Crystal	Symmetry	Case	Method	Remark	Result	expt.
tetragonal MnAuZn2	P4/mmm, tetragonal	(110) slab, 7.8 Å film	PBEsol	-	near-Fermi-level density of states (DOS, window half-width ≈ 0.2 eV) 0.581 states/eV per atom; spin polarization near EF -37.48 %; largest single-site spin moment (m_max) 3.409 μ_B	-
tetragonal Gd2Ir5SnSi2	P4/mbm, tetragonal	-	r²SCAN	-	largest atomic magnetic moment 7.01 μ_B; μ0M 0.98 T; abs(P(EF)) 2 %; magnetic energy difference ΔE = E_other − EFM (lowest-energy other order) 10 meV per magnetic atom	-
L12 LuPd3	-	-	PBEsol	-	density 12.63 g/cm³; average nearest-neighbor distance ⟨dNN⟩ 2.843 Å; a-axis lattice constant 4.020 Å; average distance from the Lu site to its 12 nearest neighbors 2.843 Å	a = 4.029 Å (diffraction)
tetragonal Y2MgRu2	I4/mmm, tetragonal	-	r²SCAN	-	heat of formation -0.1 eV per atom	-
crystal of germanium grown at 650 °C with gallium impurities at a density of 10^20.1 cm⁻³	-	-	r2SCAN	an upper limit	log10 of the compensating charge density in cm⁻³ 12	-
rhombohedral LiCaH3	R-3c, rhombohedral	-	r²SCAN	-	density 1.71 g/cm³; formation energy ΔEcp relative to the most competing phases 24 meV atom⁻¹; E_coh 2.70 eV per atom	-
hexagonal Ni2Ga	P63/mmc, hexagonal	no spin	r²SCAN	-	volume 11 Å³/atom	-
hexagonal B4N3F3	P-62m, hexagonal	-	r2SCAN+rVV10	-	volume 10 Å³/atom	-
orthorhombic Li5Mn2BiN2	Cmcm, orthorhombic	-	r²SCAN	-	density 4.12 g/cm³; formation energy ΔEcp relative to the most competing phases 218 meV atom⁻¹; E_coh 3.01 eV per atom; DOS at EF 0.12 per eV per atom	-
hexagonal YFe3CoB	P6/mmm, hexagonal	-	r²SCAN	-	magnetic moment 0.0 Bohr magnetons per atom	saturation moment per atom = 1.02 μB
rhodium metal (Rh)	-	-	PBEsol	-	near-Fermi-level density of states (DOS, window half-width ≈ 0.4 eV) 1.337 states/eV per atom; Voigt–Reuss–Hill shear modulus 174.7 GPa; Young's modulus (Voigt–Reuss–Hill average) 438.0 GPa; single-crystal elastic constant C11 471.1 GPa; single-crystal elastic constant C12 208.6 GPa; single-crystal elastic constant C44 211.6 GPa	shear modulus = 149 GPa, Young's modulus = 378.54 GPa, C11 = 413 GPa (fcc, 300 K), C12 = 194 GPa (fcc, 300 K), C44 = 184 GPa (fcc, 300 K)
tetragonal cesium perbromate (CsBrO4)	I41/amd, tetragonal	-	r²SCAN	-	density 3.79 g/cm³; formation energy ΔEcp relative to the most competing phases 256 meV atom⁻¹; E_coh 2.67 eV per atom	-
magnesia (MgO)	-	-1.6% uniaxial strain along [001]	PBEsol	-	density 3.619 g/cm³; average nearest-neighbor distance ⟨dNN⟩ 2.071 Å; minimum first-shell coordination distance d_min of O 2.071 Å; longest O–neighbour distance in the first coordination sphere 2.113 Å; average Poisson strain 0.389 %	unstrained MgO (periclase, Fm-3m): density = 3.6 g/cm³ (specific gravity)
monoclinic Ba2Tl3Ga	Cm, monoclinic	-	r²SCAN	-	density 8.23 g/cm³; formation energy ΔEcp relative to the most competing phases 34 meV atom⁻¹; E_coh 2.69 eV per atom; DOS at EF 0.22 per eV per atom	-
tetragonal RbMnSb2	I4/mmm, tetragonal	-	r²SCAN	-	volume 33 Å³/atom	-
Na2BaTi2Si4O14	Ima2	-	r²SCAN	-	density 3.48 g/cm³; formation energy ΔEcp relative to the most competing phases 15 meV atom⁻¹; E_coh 6.18 eV per atom	density = 3.432 g/cm³ (batisite)
iridium (Ir)	-	-	MEAM (force field)	-	volume 14 Å³/atom	volume = 14.15 Å³/atom (diffraction)
NbS3	Pnma	-	r2SCAN+rVV10	-	heat of formation -0.9 eV per atom	-
orthorhombic MnFeSe2	Pna21, orthorhombic	-	r2SCAN+rVV10	-	heat of formation -0.6 eV per atom	-
monoclinic K2BeSi4O10	P21/c, monoclinic	-	r²SCAN	-	density 2.56 g/cm³; formation energy ΔEcp relative to the most competing phases -14 meV atom⁻¹; E_coh 6.00 eV per atom	-
YCuW2O8	P-1	-	r²SCAN	-	magnetic moment 0.0 Bohr magnetons per atom	-
cubic YMgPd2	Fm-3m, cubic	compare: mixture	PBEsol	-	PBEsol equilibrium volume 18.48 Å³/atom; PBEsol formation energy -0.776 eV per atom	-
rock-salt KCl	Fm-3m	at 2 GPa	LDA	-	theoretical direct gap Eg,dir 5.518 eV	KCl (NaCl type, Fm-3m) at ambient pressure: band gap = 8.5 eV
tetragonal NbRuPtAl	P4mm, tetragonal	-	PBE	doubtful: it includes the strain energy of another functional's geometry	heat of formation -0.6 eV per atom	-
D019 MoRh3	P63/mmc	-	PBEsol	-	near-Fermi-level density of states (DOS, window half-width ≈ 0.2 eV) 0.791 states/eV per atom	-
rhombohedral NaLi4NBr2	R-3m, rhombohedral	-	r²SCAN	-	density 2.82 g/cm³; formation energy ΔEcp relative to the most competing phases 29 meV atom⁻¹; E_coh 2.95 eV per atom	-
L21 Ru2TiSn	-	-	r²SCAN	-	density 10.02 g/cm³; E_coh 5.78 eV per atom	-
rhombohedral Ni2FeCr3O8	R3m, rhombohedral	-	r2SCAN+U	-	density 5.25 g/cm³; formation energy ΔEcp relative to the most competing phases 19 meV atom⁻¹	-
hexagonal lanthanum(III) chloride	-	-4.5% biaxial strain in the (0001) plane, other dimensions held	PBEsol	-	E_strain 27.49 meV atom⁻¹; direction-averaged in-plane stress σip (positive for tension) -3.982 GPa	-
orthorhombic Ti2HfCN2	Imm2, orthorhombic	(010) slab, 8.7 Å film	optB86b-vdW	-	near-Fermi-level density of states (DOS, window half-width ≈ 0.2 eV) 0.290 states/eV per atom	-
triclinic VSi2O6	P-1, triclinic	-	HSE06	-	theoretical bandgap 3.4 eV	-
monoclinic LuS2	P21/c, monoclinic	-	r²SCAN	-	volume 19 Å³/atom	-